First-principles data

[r2SCAN] Ba2DyCu2CoO7 in Pmmm: density ρ = 7.04 g cm⁻³, decomposition energy (negative if stable) = 32 meV atom⁻¹, N(E_F) = 0.17 per eV per atom
[PBEsol] marcasite iron disulphide: density ρ = 5.114 g cm⁻³, mean nearest-neighbour (NN) spacing = 2.192 Å, cell length a = 4.367 Å, length of lattice vector b = 5.333 Å, c-axis lattice parameter = 3.344 Å, average S nearest-neighbor distance = 2.192 Å; vs measured: density = 4.8 g/cm³ (marcasite), a = 4.445, b = 5.425, c = 3.386 Å (diffraction, on the paper's own axes)
[r2SCAN] TaNb2C3 in P63/mcm: density ρ = 9.98 g cm⁻³, decomposition energy (negative if stable) = 6 meV atom⁻¹, cohesive energy = 7.94 eV per atom, N(E_F) = 0.21 per eV per atom
[r2SCAN+U] CaNiMoO₄(O₂) in Pc: density ρ = 4.58 g cm⁻³, decomposition energy (negative if stable) = 64 meV atom⁻¹
[HSE06] Si2SnGe in Cc: density ρ = 4.292 g cm⁻³, mean nearest-neighbour (NN) spacing = 2.434 Å, cell length a = 8.173 Å, length of lattice vector b = 8.174 Å, c-axis lattice parameter = 7.027 Å, cell angle beta (conventional cell) = 125.3 °
[r2SCAN+U] Cu2Zn3(AsO4)4 in P1: density ρ = 4.71 g cm⁻³, decomposition energy (negative if stable) = 114 meV atom⁻¹
[r2SCAN] Pb₂PtO₆ in Pnnm: density ρ = 9.39 g cm⁻³, decomposition energy (negative if stable) = 18 meV atom⁻¹, cohesive energy = 4.02 eV per atom
[r2SCAN+rVV10] amorphous indium-germanium-tellurium (14 at.% In, 11 at.% Ge and 75 at.% Te) (remark: a learned potential made the glass): density ρ = 5.640 g cm⁻³, modulus of elasticity = 22.223 GPa, average atomic coordination = 2.850, average bond length = 2.802 Å, per-atom formation energy = -0.058 eV per atom